| Crystal | Space group | Case | Functional | Remark | Result | lab value |
|---|---|---|---|---|---|---|
| ordered W0.5Mo0.5Se2 | P-6m2 | Re(Mo) defect | r²SCAN+rVV10 with HSE06 band edges | - | zero-phonon line for hole capture in charge state 0 0.91 eV; Franck–Condon relaxation energy on hole trapping by the 0 charge state 0.18 eV; mean phonon energy ħω for hole capture at q = 0 20 meV; Huang–Rhys factor (lower bound) for hole capture in the 0 charge state 9.1; classical energy barrier for hole capture by multiphonon emission at charge 0 0.74 eV; peak photon energy emitted if hole capture by the 0 charge state is radiative 0.73 eV | - |
| Ba2Sr3Ge2N6 | C2/c | (11-1) facet | r2SCAN | - | E_surf 0.77 J/m2 | - |
| Rb2NaInAs2 | Ibam | - | r²SCAN+rVV10 | - | formation energy -0.66 eV/atom | - |
| Ti3Pt4 | R-3 | - | r2SCAN | - | average QTAIM atomic volume of Ti 9.2 Å3; average QTAIM atomic volume of Pt 20.6 Å3 | - |
| Cd on InGaP2(001) | - | - | r²SCAN with HSE06 band edges | this method failed a lab check: a barrier's change between two contacts on one III–V crystal; this method failed a lab check: a barrier's change between two nitrides or other such compounds on Si or Ge | Schottky barrier to the conduction band 1.27 eV; Schottky barrier to the valence band 0.462 eV | - |
| BaSr2F7 | C2/m | - | r2SCAN | has imaginary modes; without LO-TO splitting | top zone-centre optical mode 333 1/cm | - |
| YbPb3 | - | (111) film, about 8 Å thick, with Pd for the outermost Pb | PBEsol | doubtful: the average over energy may be far from the value at the Fermi level itself, and can even change the other way | near-Fermi-level density of states (DOS, window half-width ≈ 0.2 eV) 3.729 states/eV per atom | - |
| ZnScAlO4 | Imma | - | r²SCAN shifted to the HSE06 gap | - | index of refraction for a-polarized light (589 nm) 1.87; refractive index along the b axis at 589 nm 1.93; index of refraction along c at a wavelength of 589 nm 1.89 | - |
| Fe2Ni9As | P4/mmm | - | PBEsol+DMFT | - | largest paramagnetic-state d-shell local moment at long times 2.546 μ_B; largest unscreened (instantaneous) d-shell local moment 2.762 μ_B | - |
| AgCuHgGeSe4 | I-4 | hole transport | r²SCAN with spin–orbit coupling | The undoped crystal's own electrons and holes change the coefficient by 10 μV/K or more up to 10¹⁹ per cm³ at 300 K, up to 10²⁰ at 600 K and up to 10²⁰ at 900 K, and the second set's often at heavier doping and lower temperature too. Those values, of which some even have their sign reversed, hang on the gap, and on giving electrons and holes the same relaxation time. r2SCAN can close a real gap | highest power factor normalised by the relaxation time at 300 K with a Seebeck coefficient of magnitude no less than 100 microvolts per K 12 ×10¹⁰ W/(m K² s) | - |
| InBi | Fm-3m | - | rSCAN | - | average volume per atom 30.9 Å^3/atom | InBi (P4/nmm): volume = 29.88 Å³/atom (diffraction) |
| CdPt3O6 | Cmmm | gap: HSE06, wavelength: 193, period: 100, width: 30, height: 150 | r²SCAN with the gap of HSE06, with independent particles | - | film n at 193 nm 2.09; 193 nm k value of the film 1.48 | - |
| HfSn(BO3)2 | R-3 | - | r2SCAN | - | elastic shear modulus 47.9 GPa; E-modulus 126 GPa; Poisson's coefficient ν 0.32; theoretical density 5.72 g cm⁻³; inverse volume compressibility 107 GPa; universal anisotropy index A^U 1.8 | - |
| La2Ni4AgSi3 | P-4m2 | - | r2SCAN | - | interband contribution to ε2 at 3 eV 10; interband contribution to ε2 at 5 eV 8.5 | - |
| wurtzite-derived Mg2PN3 | - | (100) in-plane biaxial strain of +2.4% | DD-r²SCANH | - | computed direct gap Eg,dir 6.726 eV | - |
| BeGeN2 | Pna21 | N(Ge) defect | HSE06 | - | ε(0/+1) − Ev 1.95 eV; Ec − ε(0/+1) 3.08 eV; ε(−1/0) − Ev 2.82 eV; Ec − ε(−1/0) 2.21 eV | - |
| LiCmCl4 | I41/a | - | r2SCAN | - | formation energy -2.39 eV/atom | - |
| Co4PtGa5 | R-3m | - | r2SCAN | - | average volume per atom 13.2 Å^3/atom | - |
| Sr3InP3 | Pnma | - | r²SCAN+rVV10 | - | energy above the hull (EAH) 0.0 meV per atom; atomization energy per atom 3.90 eV/atom; theoretical density 4.08 g cm⁻³ | density = 4.06 g/cm³ (orthorhombic, X-ray density) |
| CeRu2P2 | I4/mmm | - | r2SCAN | - | resistivity–mean free path product along the worst axis 22.9 ×10⁻¹⁶ Ω m²; transport spin polarization Pt -43 % | - |
| CdTiO3 | Pmc21 | Zr(Ti) defect, site fraction 1/8 | r2SCAN | - | computed widest band gap in the vicinity of the Fermi level 2.826 eV; computed E_gap (HOMO-LUMO) 2.826 eV | undoped CdTiO3 (phase not stated): band gap = 2.8 eV |
| PdSn | Pnma | - | PBEsol | - | formation energy -0.58 eV/atom | - |
| Ca2PdAg | P4/mmm | - | r2SCAN | metallic, and in good metals electrons carry most of the heat | bulk/shear modulus ratio 2.22; compressional wave velocity 3.86 km s⁻¹; transverse sound velocity 2.05 km s⁻¹; average sound velocity 2.29 km s⁻¹; Debye temperature (ΘD) 239 K; lower limit of lattice thermal conductivity 0.54 W/m·K | - |
| Li2La2Ti3O10 | I4/mmm | holes | r²SCAN with spin–orbit coupling | - | largest ratio of power factor to scattering time at 300 K 32 ×10¹⁰ W/(m K² s); largest ratio of power factor to scattering time at 600 K 50 ×10¹⁰ W/(m K² s); largest ratio of power factor to scattering time at 900 K 58 ×10¹⁰ W/(m K² s) | - |